r2SCAN meta-GGA predicts that BaSbSe2I in P212121, #19 has an electronic permittivity by r2SCAN of 6.67.

HSE06 hybrid DFT predicts that mercury(I) fluoride in I4/mmm, #139 has a calculated band gap of 2.28 eV.

PET-OMAD-S (machine-learned potential) gives LaAgSb2 in P4/nmm, #129 (at 4 GPa) (remark: without LO-TO splitting) a highest zone-center phonon frequency of 168 cm⁻¹. In experiments on LaAgSb2 (P4/nmm) at ambient pressure, the highest zone-centre phonon is 151 cm⁻¹ (single crystal, 295 K, Raman).

DFT (PBE) predicts that rock-salt lithium chloride in Fm-3m, #225 (+2.4% biaxial strain in the (001) plane) has a volume of 17.5 Å³ per atom. As measured, unstrained LiCl (Fm-3m) has a volume of 17.00 Å³/atom (diffraction).

G₀W₀@r2SCAN predicts that Pb(AsF6)F3 in C2/c, #15 has a calculated band gap by G0W0 of 4.68 eV.

r2SCAN meta-GGA predicts that Mn4Fe4Co7Si5 in P1, #1 has a largest atomic moment of 3.03 μB, a magnetisation of 1.24 T, a size of the spin polarisation at Fermi level of 100 % and a lead of parallel spins over the best other order of 44 meV per magnetic atom.

r2SCAN+rVV10 predicts that K4FeO3 in R3 has a calculated least direct gap of 1.16 eV.

r2SCAN meta-GGA gives CeOs2Si2 in I4/mmm, #139 (no spin) a density of 11.23 g/cm³, a cohesive energy of 6.67 eV/atom and a states at Fermi level of 0.954 per eV per atom.

DFT (PBEsol) gives GaAl2PAs2 in Cm, #8 a formation energy of -0.43 eV per atom.

r2SCAN meta-GGA gives PbW2O7 in Fmm2 a net magnetic moment of 0.00 μB per atom.

HSE06 hybrid DFT gives Li4(BH4)Cl3 in Cmc21, #36 a calculated band gap of 7.68 eV.

PET-OMAD-S (machine-learned potential) predicts that Cd4TeSe3 in Cm, #8 has a volume of 29.6 Å³ per atom.